{"formula": "SrTiO3 (cubic, Pm-3m, Z = 1)", "source": "measured", "unit cell volume [Å³]": 59.64}
{"formula": "PbMoO4 (scheelite, I41/a, Z = 4)", "source": "measured", "unit cell volume [Å³]": 364.4}
{"formula": "ZnSb2O6 (trirutile, P42/mnm, 18 atoms per cell)", "source": "measured", "unit cell volume [Å³]": 202}
{"formula": "Li2Ca2Si2O7 (hexagonal, P6122, Z = 6, powder, XRD)", "source": "measured", "unit cell volume [Å³]": 930.3}
{"formula": "AlPO4 (P-43n, Z = 6, 20 K, diffraction)", "source": "measured", "unit cell volume [Å³]": 727.6}
{"formula": "LuInCu2 (Fm-3m, Z = 4, diffraction)", "source": "measured", "unit cell volume [Å³]": 275.8}
{"formula": "SmMnSe2ClO6 (P-1, 22 atoms per cell, diffraction)", "source": "measured", "unit cell volume [Å³]": 347}
{"formula": "Ag10Te4Br3 (Cmc21, Z = 8, 223 K, diffraction)", "source": "measured", "unit cell volume [Å³]": 3302}
{"formula": "Ba(ClO4)2(H2O)3 (P63/m, 40 atoms per cell)", "source": "measured", "unit cell volume [Å³]": 444.6}
{"formula": "Pd2HfAl (L2_1 Heusler, Fm-3m, 16 atoms per cell, polycrystal, powder XRD)", "source": "measured", "unit cell volume [Å³]": 259.2}
{"formula": "MgNH16PO10 (orthorhombic struvite, MgNH4PO4.6H2O, Pmn21, 58 atoms per cell, X-ray diffraction)", "source": "measured", "unit cell volume [Å³]": 477.4}
{"formula": "Pd2Al3 (Ni2Al3 type (D5_13), hexagonal, P-3m1, 5 atoms per cell, X-ray diffraction)", "source": "measured", "unit cell volume [Å³]": 79.43}
{"formula": "NbPd3 (Pmmn, 24 atoms per cell, diffraction)", "source": "measured", "unit cell volume [Å³]": 361.5}
{"formula": "VBr2 (hexagonal, P-3m1, Z = 1)", "source": "measured", "unit cell volume [Å³]": 76.46}
{"formula": "BaAg2Ge2 (ThCr2Si2 type, I4/mmm, Z = 2)", "source": "measured", "unit cell volume [Å³]": 224.2}
{"formula": "C10H7ClN2O2 (P21, Z = 2, 296 K, diffraction)", "source": "measured", "unit cell volume [Å³]": 475.2}
{"formula": "Mg2GeB2Rh5 (P4/mbm, Z = 2, diffraction)", "source": "measured", "unit cell volume [Å³]": 252.3}
{"formula": "CH3ON5 (Pbca, 80 atoms per cell, 298 K, diffraction)", "source": "measured", "unit cell volume [Å³]": 747.8}
{"formula": "Fe3Si2O5(OH)4 (greenalite, P31m, 18 atoms per cell)", "source": "measured", "unit cell volume [Å³]": 195.8}
{"formula": "Sm3SnN (Pm-3m, Z = 1, X-ray powder diffraction)", "source": "measured", "unit cell volume [Å³]": 116.5}
{"formula": "CeInAg2 (L21 type (Heusler), Fm-3m, 16 atoms per cell)", "source": "measured", "unit cell volume [Å³]": 359.1}
{"formula": "Cu (fcc, Fm-3m, 4 atoms per cell, 298 K)", "source": "measured", "unit cell volume [Å³]": 47.05}
{"formula": "BaSn2 (P-3m1, 3 atoms per cell, 293 K, diffraction)", "source": "measured", "unit cell volume [Å³]": 103.9}
{"formula": "FeCO3 (calcite structure, R-3c, hexagonal axes, Z = 6, hexagonal setting, powder X-ray diffraction)", "source": "measured", "unit cell volume [Å³]": 292.6}